Crystal & Space group & Case & expt. & Method & Remark & Result \\
\hline
TiW2 & Fd-3m & - & - & PBEsol & - & average volume per atom 16.9 Å3/atom \\
Ba3Ge2Bi2 & Immm & - & - & r2SCAN+rVV10 & - & average imaginary part of the interband relative permittivity (800–2500 nm) 17 \\
RuIr3O8 & #71 & O vacancy diffusion, path: the easiest & - & r2SCAN on a learned potential's paths & - & Em 3.19 eV \\
MoS2 monolayer on an Ag(100) electrode & - & - & - & r2SCAN+rVV10 with HSE06 band edges & this method failed a lab check: a barrier's change between two contacts, against spectra & φBn 0.412 eV; φBp 1.67 eV \\
La6SiP2Te3 & C2/m & - & - & r2SCAN+rVV10 & - & mean atoms-in-molecules (AIM) basin volume for La 23.7 Å^3; mean atoms-in-molecules (AIM) basin volume for Si 36.3 Å^3; mean atoms-in-molecules (AIM) basin volume for P 33.8 Å^3; mean atoms-in-molecules (AIM) basin volume for Te 42.3 Å^3 \\
Ag4BrClF2 & Pmmn & - & - & r2SCAN & - & main component Vzz of the EFG tensor at Br 11.7 ×10²¹ V/m²; Br quadrupolar asymmetry parameter ηQ 0.16; absolute value of the nuclear quadrupole coupling constant of bromine 87.0 MHz; maximum bromine nuclear quadrupole resonance (NQR) frequency 43.7 MHz; main component Vzz of the EFG tensor at Cl 8.28 ×10²¹ V/m²; Cl quadrupolar asymmetry parameter ηQ 0.69 \\
Y2Ga7 & P-3m1 & - & - & r2SCAN & - & wavelength of the reflectance dip 440 nm; reflectance at the dip 62 % \\
ErFe4Ge2 & #58 & - & - & r2SCAN & - & 5d-projected electron count per Er site in the occupied bands 2.4; occupied Er 5d band center relative to the Fermi level -2.64 eV; 3d-projected electron count per Fe site in the occupied bands 6.8; occupied Fe 3d band center relative to the Fermi level -2.46 eV; 4s-projected electron count per Ge site in the occupied bands 1.4; occupied Ge 4s band center relative to the Fermi level -9.46 eV \\
BaCeN2 & #194 & - & - & r2SCAN shifted to the HSE06 gap & - & theoretical blueshift of the absorption onset from the bandgap 0.27 eV; direct-transition absorption onset at α = 10 × 10⁴ cm⁻¹ 2.20 eV; absorption coefficient at 589 nm from direct transitions 5.7 per μm; ideal solar cell efficiency for a 0.5 μm thick absorber with direct absorption only 22.4 % \\
AuSiF6 & #2 & - & - & r2SCAN shifted to the HSE06 gap & - & zero-frequency electronic refractive index 1.57; high-frequency dielectric constant 2.45; RI at 589 nm 1.59; birefringence in the long-wavelength limit 0.138; Δn at 589 nm 0.159; Abbe number (νd) 33 \\
RbH2PO3 & P21/c & C on O's site, site 4e at 0.33 0.13 0.76 & - & r2SCAN with HSE06 band edges & - & unpaired electron number in the q = +2 state 0.00; unpaired electron number in the q = +1 state 1; unpaired electron number in the q = 0 state 0.00; unpaired electron number in the q = -1 state 1; unpaired electron number in the q = -2 state 0.00 \\
Ca2MgPtO6 & P21/c & at 300 K & - & r2SCAN & - & median heat-carrier MFP 35 nm; thermal-conductivity-weighted median phonon group velocity 3.2 km/s; thermal-conductivity-weighted median phonon lifetime 9.7 ps \\
InB5N4As2 & #8 & V_B^0 (site 3 of 5), 36-atom simulation cell & - & PBEsol+D3 & - & theoretical gap between the highest occupied and lowest unoccupied levels 0.000 eV \\
YZnAsO & #166 & - & - & r2SCAN & - & averaged Y self-IFC 167 N/m; averaged Zn self-IFC 99 N/m; averaged As self-IFC 156 N/m; averaged O self-IFC 137 N/m \\
ordered Sn0.1Ge0.3Si0.6 & #44 & - & - & PBEsol & - & bulk elastic modulus 79 GPa \\
C3H9ClSi & P21/m & +3% biaxial strain in the (100) plane & - & HSE12s & - & theoretical lowest direct band-gap energy E_dir 7.242 eV \\
CoGa2O4 & #91 & - & - & HSE06 & - & highest Co on-site moment magnitude within atom-centered spheres 2.61 μB \\
Ca3Hf2ZrN6 & #12 & - & - & HSE06 & - & high-frequency dielectric constant 7.30; index of refraction 2.70; refractive index anisotropy (Δn) 0.250; electronic zero-frequency reflectivity R(0) 0.211; αe 25.4 Å³ per formula unit \\
MnGaGe & #129 & ε_[100] = -1.6%, uniaxial & unstrained MnGaGe (P4/nmm): a = 3.966, c = 5.885 Å & r2SCAN & - & c-axis lattice parameter 5.906 Å; density ρ 6.978 g/cc; mean nearest-neighbour distance 2.517 Å; d_min(Ga–first shell) 2.484 Å; maximum first-shell Ga–neighbour separation r_max 2.821 Å; average transverse strain 0.231 % \\
RbMgScCl6 & #163 & - & - & r2SCAN + spin-orbit coupling & - & spin splitting ΔEVB 0.00 meV; valence-band spin-splitting coefficient α 0.00 eV Å; conduction-electron spin splitting 0.00 meV; spin-splitting strength α in the conduction band 0.00 eV Å \\
Zr3Rh4Ge4 & #71 & - & - & r2SCAN & - & real permittivity ε′ at 633 nm 6.2; imaginary permittivity ε″ at 633 nm 24 \\
TlCeCdBr6 & P-31c & - & - & r2SCAN+U & - & absolute value of the nuclear quadrupole coupling constant of bromine 93.7 MHz; maximum bromine nuclear quadrupole resonance (NQR) frequency 52.1 MHz \\
BaNi2P4 & #71 & - & - & r2SCAN & - & main component Vzz of the EFG tensor at Ba -5.36 ×10²¹ V/m²; Ba quadrupolar asymmetry parameter ηQ 0.93; absolute value of the nuclear quadrupole coupling constant of barium 30.6 MHz; maximum barium nuclear quadrupole resonance (NQR) frequency 17.4 MHz; main component Vzz of the EFG tensor at Ni -1.75 ×10²¹ V/m²; Ni quadrupolar asymmetry parameter ηQ 0.90 \\
HfZr2Sn2 & P4/mbm & - & - & r2SCAN & - & maximum ρλ over the transport axes 23.4 ×10⁻¹⁶ Ω m² \\